Calculated properties

zirconium dioxide (space group P42/nmc, tetragonal), +3% [110] uniaxial strain; GGA-PBEsol; lowest zone-center optical phonon frequency (negative if imaginary): 77.42 cm^-1; lattice thermal conductivity at room temperature, averaged over x, y and z: 3.862 W/m-K; lattice thermal conductivity perpendicular to the c axis at room temperature: 4.188 W/m-K; c-axis lattice thermal conductivity at room temperature: 3.210 W/m-K; average lattice thermal conductivity of the isotopically pure crystal at room temperature: 3.870 W/m-K [experiment: unstrained ZrO2 (P42/nmc): thermal conductivity 2.3 W/(m K) (TZP ceramic); unstrained ZrO2 (tetragonal (Y-TZP), P42/nmc): thermal conductivity 3 W/(m K) (ceramic, yttria-stabilised); unstrained ZrO2 (tetragonal, P42/nmc): thermal conductivity 2.5 W/(m K) (ceramic, 293 K, Y2O3-stabilised (Y-TZP))]
BaMg2Sb2 (barium magnesium antimonide) (space group P-3m1, trigonal), (0001) plane strained biaxially by +1.6%; GGA-PBEsol; lowest zone-center optical phonon frequency (negative if imaginary): 68.69 cm^-1; lattice thermal conductivity at room temperature, averaged over x, y and z: 5.608 W/m-K; lattice thermal conductivity perpendicular to the c axis at room temperature: 5.950 W/m-K; c-axis lattice thermal conductivity at room temperature: 4.922 W/m-K; average lattice thermal conductivity of the isotopically pure crystal at room temperature: 5.700 W/m-K
MoSiAs (space group P4/nmm, tetragonal); PET-MAD-S 1.6 (machine-learned potential); lowest zone-center optical phonon frequency (negative if imaginary): 146.8 cm^-1
rock-salt zirconium mononitride, -2.25% equibiaxial strain in (001), other strain components zero; PET-OMat-S (machine-learned potential); lowest zone-center optical phonon frequency (negative if imaginary): 464.1 cm^-1
intermetallic AgRu3 (space group I4/mmm, tetragonal); PET-OMat-S (machine-learned potential); lowest zone-center optical phonon frequency (negative if imaginary): 108.2 cm^-1
LaAl2GaO6 (space group R3); MACE-MPA-0 (machine-learned potential); lowest zone-center optical phonon frequency (negative if imaginary): 112.4 cm^-1
gamma-TiAl (space group P4/mmm), +3% biaxial strain in the (001) plane; EAM (force field); lowest zone-center optical phonon frequency (negative if imaginary): 272.0 cm^-1
intermetallic NiTi2 (space group P-3m1, trigonal); MEAM (force field); lowest zone-center optical phonon frequency (negative if imaginary): 38.38 cm^-1
HfTi2N3 (hafnium titanium nitride) (space group I4/mmm, tetragonal); PET-OMat-S (machine-learned potential); lowest zone-center optical phonon frequency (negative if imaginary): 152.4 cm^-1
marcasite-type ruthenium diarsenide, (100) plane strained biaxially by -0.75%; GGA-PBEsol; lowest zone-center optical phonon frequency (negative if imaginary): 128.4 cm^-1; lattice thermal conductivity at room temperature, averaged over x, y and z: 37.20 W/m-K; average lattice thermal conductivity of the isotopically pure crystal at room temperature: 39.55 W/m-K [experiment: unstrained RuAs2 (Pnnm): thermal conductivity 16 W/(m K) (polycrystal, 295 K, laser flash)]
half-Heusler LuPdSb (space group F-43m, cubic); PET-OMat-S (machine-learned potential); lowest zone-center optical phonon frequency (negative if imaginary): 133.7 cm^-1; lattice thermal conductivity at room temperature, averaged over x, y and z: 7.291 W/m-K; average lattice thermal conductivity of the isotopically pure crystal at room temperature: 7.394 W/m-K
lithium zinc phosphide (space group F-43m, cubic); GGA-PBEsol; lowest zone-center optical phonon frequency (negative if imaginary): 236.9 cm^-1
LiBSnO4 (space group I-4, tetragonal); GGA-PBEsol; lowest zone-center optical phonon frequency (negative if imaginary): 191.2 cm^-1; direction-averaged optical dielectric constant: 3.442; lattice thermal conductivity at room temperature, averaged over x, y and z: 8.362 W/m-K; lattice thermal conductivity perpendicular to the c axis at room temperature: 8.700 W/m-K; c-axis lattice thermal conductivity at room temperature: 7.685 W/m-K; average lattice thermal conductivity of the isotopically pure crystal at room temperature: 8.570 W/m-K
GaBP2 (space group P-4m2, tetragonal); GGA-PBEsol; lowest zone-center optical phonon frequency (negative if imaginary): 161.9 cm^-1; lattice thermal conductivity at room temperature, averaged over x, y and z: 79.23 W/m-K; lattice thermal conductivity perpendicular to the c axis at room temperature: 88.38 W/m-K; c-axis lattice thermal conductivity at room temperature: 60.92 W/m-K; average lattice thermal conductivity of the isotopically pure crystal at room temperature: 86.74 W/m-K
Pb5HgS6 (lead mercury sulfide) (space group P-6m2, hexagonal); DFT-LDA; lowest zone-center optical phonon frequency (negative if imaginary): 21.03 cm^-1
antifluorite potassium selenide, at a pressure of 1 GPa; GGA-PBEsol; lowest zone-center optical phonon frequency (negative if imaginary): 130.4 cm^-1; lattice thermal conductivity at room temperature, averaged over x, y and z: 3.952 W/m-K; average lattice thermal conductivity of the isotopically pure crystal at room temperature: 4.003 W/m-K
Pb2NH (space group R-3m, rhombohedral); vdW-DF2; lowest zone-center optical phonon frequency (negative if imaginary): -241.2 cm^-1
Li2CP2 (space group I4/mmm, tetragonal); PET-OMat-S (machine-learned potential); lowest zone-center optical phonon frequency (negative if imaginary): 106.0 cm^-1
AlB2-type TiB2 (space group P6/mmm); CHGNet 0.3.0 (machine-learned potential); lowest zone-center optical phonon frequency (negative if imaginary): 216.0 cm^-1
intermetallic MoIrCo2 (space group P4/mmm, tetragonal); GGA-PBEsol; lowest zone-center optical phonon frequency (negative if imaginary): 117.9 cm^-1
3R-ScCuO2; PET-OMAD-S (machine-learned potential); lowest zone-center optical phonon frequency (negative if imaginary): 116.3 cm^-1
intermetallic Ru11Ni (space group P-6m2, hexagonal); GFN1-xTB (tight binding); lowest zone-center optical phonon frequency (negative if imaginary): 26.12 cm^-1
β-tin, (001) plane strained biaxially by +0.8%; PET-OMAD-S (machine-learned potential); lowest zone-center optical phonon frequency (negative if imaginary): 39.37 cm^-1
intermetallic Au2PdSn (space group P-6m2, hexagonal); GGA-PBEsol; lowest zone-center optical phonon frequency (negative if imaginary): 87.59 cm^-1
AlBNP (space group P3m1, trigonal), at a pressure of 4 GPa; GGA-PBEsol; lowest zone-center optical phonon frequency (negative if imaginary): 174.5 cm^-1; lattice thermal conductivity at room temperature, averaged over x, y and z: 212.7 W/m-K; lattice thermal conductivity perpendicular to the c axis at room temperature: 253.9 W/m-K; c-axis lattice thermal conductivity at room temperature: 130.5 W/m-K; average lattice thermal conductivity of the isotopically pure crystal at room temperature: 217.7 W/m-K
FeSi-type rhenium monosilicide; DFT-LDA; lowest zone-center optical phonon frequency (negative if imaginary): 129.9 cm^-1
intermetallic TiWAl6 (space group Cmmm, orthorhombic); GGA-PBEsol; lowest zone-center optical phonon frequency (negative if imaginary): 145.7 cm^-1
rhombohedral aluminium carbide; GGA-PBEsol; lowest zone-center optical phonon frequency (negative if imaginary): 167.7 cm^-1; lattice thermal conductivity at room temperature, averaged over x, y and z: 25.59 W/m-K; lattice thermal conductivity perpendicular to the c axis at room temperature: 26.30 W/m-K; c-axis lattice thermal conductivity at room temperature: 24.16 W/m-K; average lattice thermal conductivity of the isotopically pure crystal at room temperature: 25.64 W/m-K
L12 NaPb3; GGA-PBE; lowest zone-center optical phonon frequency (negative if imaginary): 46.20 cm^-1
Pb2CdTe3 (lead cadmium telluride) (space group P-3m1, trigonal); WC; lowest zone-center optical phonon frequency (negative if imaginary): 51.02 cm^-1
ScAlGaN3 (scandium aluminum gallium nitride) (space group P3m1, trigonal); PET-OMat-S+D3(BJ) (machine-learned potential); lowest zone-center optical phonon frequency (negative if imaginary): 135.9 cm^-1
intermetallic NiAg (space group P4/mmm, tetragonal); GGA-PBE; lowest zone-center optical phonon frequency (negative if imaginary): 157.2 cm^-1